PBEsol gives AlGa2N3 (I-4m2) (+1.6% uniaxial strain along [110]) an average volume per atom of 11.1 Å³ per atom. r²SCAN predicts that V2C(01-11) surface (P-3m1) (terminated by V over C) has a WF of 4.70 eV. MS2 gives russellite WBi2O6 a formation energy per atom of -1.71 eV per atom. Experimentally, it has a formation enthalpy of -1441 kJ/mol (oxide-melt solution calorimetry). MACE-MPA-0 (machine-learned potential) predicts that AgYSSe (Cmm2) has a lowest ω_opt(Γ) (< 0 if imaginary) of 41.28 1/cm. r²SCAN gives Ti6NiN7 (C2/m) a mass density of 5.59 g/cm³, a ΔE vs. competing phases of 55 meV per atom, an energy of cohesion of 6.38 eV per atom and a DOS(E_F) of 0.36 per eV per atom. r²SCAN gives Sc3AuCN (P-3m1) a 3d-projected electron count per Sc site in the occupied bands of 1.7, a barycentre of the filled part of the Sc 3d band referenced to the Fermi energy of -2.65 eV, a 5d-projected electron count per Au site in the occupied bands of 9.7, a barycentre of the filled part of the Au 5d band referenced to the Fermi energy of -4.98 eV, a 2p-projected electron count per C site in the occupied bands of 3.5 and a barycentre of the filled part of the C 2p band referenced to the Fermi energy of -1.63 eV. r²SCAN gives InPdSr (Pnma) a square root of the per-axis mean-square displacement (MSD) of Sr at 298 K of 0.108 Å, a square root of the per-axis mean-square displacement (MSD) of Pd at 298 K of 0.112 Å and a square root of the per-axis mean-square displacement (MSD) of In at 298 K of 0.104 Å. PBEsol gives InFe2Y2 (Cmmm) an average volume per atom of 20.0 Å³ per atom. r2SCAN+D3(BJ) gives berndtite (SnS2) (P-3m1) (+1.6% biaxial strain in the (10-10) plane) a lowest ω_opt(Γ) (< 0 if imaginary) of 199.2 1/cm. r²SCAN gives Cd4Se3Te(11-20) surface (R3m) (6.6 Å film) a surface electron affinity χ of 3.93 eV. r²SCAN predicts that the 121Sb Mössbauer spectrum of GaPd2Zr2Sb (I-42d) has an isomeric shift of Sb referred to InSb of 2.22 mm/s, a Sb Mössbauer quadrupole coupling constant e²qQ of -0.90 mm/s, a V_zz(Sb) of 2.05 ×10²¹ V/m² and an EFG asymmetry parameter η at the Sb site of 0.00. r2SCAN+rVV10 with HSE06 band edges predicts that a trigonal SiO2 (01-11)/hexagonal CdSe (11-20) heterostructure has a valence band offset E_v(film) − E_v(substrate) of -2.91 eV and a conduction band offset E_c(film) − E_c(substrate) of 3.50 eV.